[PBEsol] IrRhAl2 in P4/mmm: ΔH_f = -1.01 eV atom⁻¹
[LDA] CsKO in F-43m, #216: low-frequency dielectric constant = 11.2
[PET-OMAD-S+D3(BJ) (machine-learned potential)] 2H-WSSe, free-standing 2D crystal, layer count 2: cleaving energy = 0.98 J m⁻²
[r²SCAN] Nb4CuSiSb2 (310) surface in I4/mcm, #140: γ_surf = 1.31 J m⁻²
[PET-OMAD-S (machine-learned potential)] AlB2-type zirconium diboride in P6/mmm, #191, under 2.5 GPa: elastic stiffness coefficient c44 = 230.5 GPa, ν_H = 0.151, longitudinal sound speed in the polycrystalline material = 8.960 km s⁻¹, aggregate shear-wave velocity V_S = 5.744 km s⁻¹, elastic-constant Debye temperature T_D = 873.0 K [experiment: ZrB2 (P6/mmm) at ambient pressure: C44 247.5 GPa (single crystal, 300 K), Poisson's ratio 0.11 (polycrystal), Debye temperature 585 K (calorimetric, low temperature, acoustic modes only convention, low-temperature heat capacity)]
[r²SCAN] Ba2Ir2Cd in Immm, #71: ΔH_f = -0.21 eV atom⁻¹
[r²SCAN] CaZn(CO3)2 in R-3: E_ST(h⁺) = 0.78 eV, STH level depth = 1.93 eV
[r²SCAN] B1 strontia: D_calc = 5.01 g/cm^3, energy above the lowest-energy combination of other phases = -830 meV atom⁻¹, energy of cohesion = 5.29 eV atom⁻¹ [experiment: density 4.99 g/cm³ (rock salt, 300 K, X-ray density), cohesive energy 5.205 eV per atom]